DFT results

wurtz-stannite CdAg2GeS4, Ag-site vanadium, 1 of 8 replaced by r²SCAN → a 7.809 Å, b-axis length 7.068 Å, c 6.652 Å, average distance from the impurity site to the 4 nearest atoms 2.424 Å, change in average atomic volume -0.195 %
La4ZnCd2HgSi4 in C2, at 3 GPa by r²SCAN → a 6.121 Å, b-axis length 15.11 Å, c 6.118 Å, mass density 6.803 g/cm³, ⟨dNN⟩ 2.727 Å, minimum first-shell coordination distance d_min of Si 2.379 Å
AuCuCa2 in Cmmm by r²SCAN → a 5.065 Å, b-axis length 5.066 Å, c 7.101 Å, mass density 6.209 g/cm³, ⟨dNN⟩ 3.088 Å, avg. distance from Cu to its 8 NNs 3.084 Å
Ni3Mg5O8 in R-3m, ferromagnetic alignment by GGA-PBEsol → a 5.937 Å, c 14.36 Å, mass density 4.836 g/cm³, ⟨dNN⟩ 2.084 Å
LuH2Br in R-3m by HSE06+D3 → a 3.650 Å, c 31.05 Å, mass density 7.145 g/cm³, ⟨dNN⟩ 2.304 Å, average interlayer spacing 10.35 Å
MgCa4 in I4/m by r²SCAN (remark: doubtful: the k-mesh, or the interpolation on it, may be too coarse) → a 9.757 Å, c 4.062 Å
NiSn2F6 in P-3 by r2SCAN+rVV10 → a 5.801 Å, c 4.267 Å, mass density 5.476 g/cm³, ⟨dNN⟩ 2.079 Å, average interlayer spacing 4.267 Å
Nb3AsP2 in Fdd2 by r²SCAN → a 4.777 Å, b-axis length 14.32 Å, c 11.55 Å, mass density 6.984 g/cm³, ⟨dNN⟩ 2.552 Å, minimum distance between any two atoms 2.541 Å
SrBi2Al2O7 in R32, Sn substituting for Bi, 1 in 8 by HSE → a 5.440 Å, c 23.48 Å, average distance from the impurity site to the 3 nearest atoms 1.966 Å, change in average atomic volume 0.087 %
rhombohedral bismuth iron oxide in R3c by r2SCAN+D3 → a 5.561 Å, c 13.768 Å; vs measured: a = 5.588, c = 13.867 Å (trigonal)
Ni4Pd2FeMn in P4/mmm by GGA-PBEsol → a 3.641 Å, c 7.206 Å, mass density 9.706 g/cm³, ⟨dNN⟩ 2.549 Å, minimum first-shell coordination distance d_min of Ni 2.541 Å, maximum distance from Ni to its first-shell neighbors 2.582 Å
ZnCdO2 in P3m1, uniaxial strain ε = -1% along [1-100] by r²SCAN → a 3.373 Å, c 16.95 Å, mass density 6.210 g/cm³, ⟨dNN⟩ 2.034 Å, minimum first-shell coordination distance d_min of Zn 1.942 Å, maximum distance from Zn to its first-shell neighbors 2.039 Å
Zn4Cu3Ag in P4/mmm, Cu-site Ga (Ga_{Cu}) (site 3 of 3), 1 of 12 replaced by r²SCAN (remark: doubtful: the k-mesh, or the interpolation on it, may be too coarse) → a 3.835 Å, c 7.285 Å
RbInS2 in C2/c by PBE+D3 → a 11.100 Å, b-axis length 11.100 Å, c 15.651 Å, β 100.22 °; vs measured: a = 11.065, b = 11.064, c = 15.58 Å (single crystal, 153 K, single-crystal X-ray diffraction, on the paper's own axes)
In3Mg in Fmmm by r²SCAN (remark: doubtful: the k-mesh, or the interpolation on it, may be too coarse) → a 6.369 Å, b-axis length 6.478 Å, ⟨dNN⟩ 3.184 Å
Ni4Co3Fe3 in P3m1 by r²SCAN → a 2.480 Å, c 20.54 Å